DFT results

- Al5CuMo2 in P4/mmm: DFT (r2SCAN) shear elastic modulus 111 GPa, E-modulus 270 GPa, Poisson's ratio (μ) 0.21, density 5.59 g/cm³, bulk modulus −V(∂P/∂V) 158 GPa, universal elastic anisotropy (AU) 0.67
- Al12Pd7Sr2 in P-6: DFT (r2SCAN) average Bader volume of Sr 18.1 Å3, average Bader volume of Pd 29.6 Å3, average Bader volume of Al 10.0 Å3
- RhNd2Si3 in P6/mmm: DFT (r2SCAN) bulk resistivity at room temperature 47.0 μΩ-cm
- orthorhombic zinc orthostannate (101) [spinel (111)]/trigonal calcium magnesium nitride (0001) stack: r2SCAN+rVV10 with HSE06 band edges valence-band offset (Zn2SnO4 minus CaMg2N2) -2.45 eV, conduction-band offset (Zn2SnO4 minus CaMg2N2) -2.94 eV
- TlNa3K2O4 in Pnnm: DFT (r2SCAN) me* (DOS) 0.43 mₑ, effective density of states for electrons at T = 300 K 7e+18 cm⁻³, gap to the next-higher conduction band 1.13 eV, mh 5.8 mₑ, hole density-of-states effective mass 6.0 mₑ, Nv at 300 K 3.7e+20 cm⁻³
- TiInYO5 in P4/mmm: DFT (r2SCAN) enthalpy of formation -2.93 eV per atom
- bcc Fe, (110) slab: DFT (r2SCAN) γ_surf 2.52 J/m^2; vs expt.: Fe (Im-3m): mean surface energy 2.1 J/m² (generally measured just below the melting point)
- VMg2O3 in Immm, neutral O vacancy, Wyckoff 2d, x = 0.5, y = 0, z = 0.5, oxygen-rich growth conditions: r2SCAN+U Δμ_tot 0.0 μB
- PtNiMg2 in Cmmm: DFT (r2SCAN) R(450 nm) 58 %, R(550 nm) 63 %, R(633 nm) 63 %, R(650 nm) 63 %
- InPd2Sr2 in C2/c: DFT (r2SCAN) 46 component of the elastic stiffness tensor in Voigt notation 3.8 GPa
- Bi3SbO7 in P-1: DFT (r2SCAN) calculated direct band gap with SOC 2.68 eV; vs expt.: band gap 2.71 eV (powder, UV-vis diffuse reflectance)
- FeTaAs2 in Pnma: r2SCAN+rVV10 magnetization M 0.56 Bohr magnetons per atom
- ScTeO3F in Pnna, N replacing O, 8e (0.05, 0.16, 0.35), under optimal growth conditions for forming this defect: r2SCAN with HSE06 band edges formation energy in the +1 charge state with the Fermi level at the valence band maximum 2.84 eV, formation energy in the 0 charge state with the Fermi level at the valence band maximum 3.80 eV, formation energy in the -1 charge state with the Fermi level at the valence band maximum 5.49 eV
- α-Al(111)/monoclinic Ta6S(001) stack: r2SCAN+rVV10 work of separation 4.14 J/m^2, minimum interfacial distance 2.57 Å, work function difference (Al minus Ta6S) 0.471 eV
- RuBiSr2O6 in P2_1/c: DFT (r2SCAN) number of electrons in occupied 2p states per O atom 5.1, barycentre of the filled part of the O 2p band referenced to the valence band edge Ev -3.03 eV
- ZrNbMo2Ge2 in Pmn21: PET-MAD-S 1.6 (machine-learned potential) G_VRH 89.61 GPa, E_Hill 227.4 GPa, highest Γ-point phonon frequency of the simulation cell 296.1 cm^-1, ν_VRH 0.269, longitudinal acoustic velocity (polycrystalline average) 5.754 km/s, speed of sound (shear waves, polycrystal) 3.235 km/s
- BeCN2 in I-4m2, P replacing N: r2SCAN with HSE06 band edges (remark: further charges may be stable) ε(1+/0) − Ev 1.37 eV, Ec − ε(1+/0) 3.63 eV, ε(0/2-) − Ev 3.40 eV, Ec − ε(0/2-) 1.61 eV
- AgCu4Sr in F-43m: DFT (r2SCAN) σ_abs/V for a small spherical nanoparticle in water at λ = 400–700 nm 24 μm²/μm³, σ_abs/V for a small spherical nanoparticle in water at λ = 700–1350 nm 4.6 μm²/μm³
- WMoSn2Pt2S12 in C2: PET-OMat-S (machine-learned potential) (remark: doubtful: it includes the strain energy of another functional's geometry) enthalpy of formation -0.35 eV per atom
- Pt3Te in I4/mmm: r2SCAN+rVV10 cell volume per atom 19.2 Å³/atom
- W6GeSi in P4mm: DFT (r2SCAN) cell volume per atom 15.2 Å³/atom
- a-Si0.82B0.18O1.141N0.513: r2SCAN+rVV10 (remark: a learned potential made the glass) density 2.416 g/cm³, E-modulus 104.895 GPa, average cation CN 3.806, avg. bond length 1.631 Å, formation energy relative to the pure elements -2.204 eV per atom
- CuGa5S8 in P-42m: HISS calculated electronic band gap at the HISS level 2.76 eV, calculated Eg^dir − Eg (HISS) 0.14 eV; vs expt.: CuGa5S8 (amorphous): band gap 2.0 eV (film, spray-pyrolysed)
- CaAl2S4 in Cccm, at 300 K: DFT (r2SCAN) a-axis lattice thermal conductivity 6.2 W/m-K, b-axis lattice thermal conductivity 2.0 W/m-K, κL,c 1.8 W/m-K